compound, symmetry, case, theory, remark, result, experiment
PuHI, P4/nmm, -, HSE06, -, theoretical smallest direct gap 0.72 eV, -
Rh4IrPt4, I4/mmm, -, r²SCAN, -, 450 nm reflectance 75 %; 550 nm reflectance 79 %; 633 nm reflectance 80 %; 650 nm reflectance 80 %, -
Zn2Te3O8, C2/c, "O vacancy defect (VO), crystallographic site 8f, atomic coordinates (0.08, 0.09, 0.35)", r2SCAN with HSE06 band edges, further charges may be stable, (2+/0) thermodynamic transition level above the valence band edge 2.18 eV; (2+/0) thermodynamic transition level below the conduction band edge 2.57 eV, -
MnGa4, Im-3m, "double counting: fixed, kelvin: 600", "r2SCAN+DMFT at 600 K with a fixed double counting, paramagnetic", -, theoretical paramagnetic-phase band gap from dynamical mean-field theory 0.0 eV; maximum persistent local magnetic moment along one axis in the paramagnetic state (DMFT) 0.62 Bohr magnetons; maximum instantaneous local moment along a single axis (DMFT) 1.99 Bohr magnetons, "MnGa4 (Im-3m): band gap = 0 eV (a metal, no gap)"
LaMnNiGe2, I-4m2, -, r2SCAN+SOC, -, μ_orb of Ni (spins ∥ c) 0.023 Bohr magnetons; local orbital moment on Ni for spin quantisation along the a axis 0.023 Bohr magnetons, -
CuInHfS4, Imma, "Hf vacancy defect (VHf), in the growth environment that most promotes this defect", r2SCAN with HSE06 band edges, further charges may be stable, defect formation energy at the valence band maximum (q = +2) 1.84 eV; defect formation energy at the valence band maximum (q = +1) 2.17 eV; defect formation energy at the valence band maximum (q = 0) 2.59 eV; defect formation energy at the valence band maximum (q = -1) 4.12 eV; defect formation energy at the valence band maximum (q = -2) 4.25 eV; defect formation energy at the valence band maximum (q = -3) 5.48 eV, -
Mg3CuS2Te2, C2, -, HSE06, doubtful: it includes the strain energy of another functional's geometry, "energy of mixing ΔE_mix (reference states: Cu2STe and Mg2STe, both in space group I-42d) 68.69 meV atom⁻¹", -
InAl2BN4, P-42m, at 10 gigapascals, r²SCAN, -, wavenumber of the lowest-lying optical phonon at the Brillouin zone centre (negative if imaginary) 217.0 cm^-1; average lattice thermal conductivity at 300 K 62.56 W/(m·K); basal-plane (⊥ c) lattice thermal conductivity at T = 300 K 65.89 W/(m·K); lattice thermal conductivity in the c direction at 300 K 55.91 W/(m·K); orientation-averaged phonon thermal conductivity at 300 K for isotopically pure material 63.23 W/(m·K), -
Gd4BiSbO4, P4/mmm, -, MACE-MPA-0 (machine-learned potential), -, ΔEf -2.76 eV per atom, -
defect chalcopyrite zinc gallium telluride, -, -, r2SCAN+rVV10, -, net magnetic moment μ 0.00 μB/atom, -
Sc5GaS4, I4/m, -, r²SCAN, -, number of 3d electrons per scandium atom in filled states 1.9; band center ε_3d − EF of occupied Sc states -3.25 eV; number of 4s electrons per gallium atom in filled states 1.3; band center ε_4s − EF of occupied Ga states -6.57 eV; number of 4p electrons per gallium atom in filled states 2.7; band center ε_4p − EF of occupied Ga states -1.69 eV, -
ZrW2N4 (101) surface, Pbcn, -, r²SCAN, -, surface energy 2.52 J/m^2, -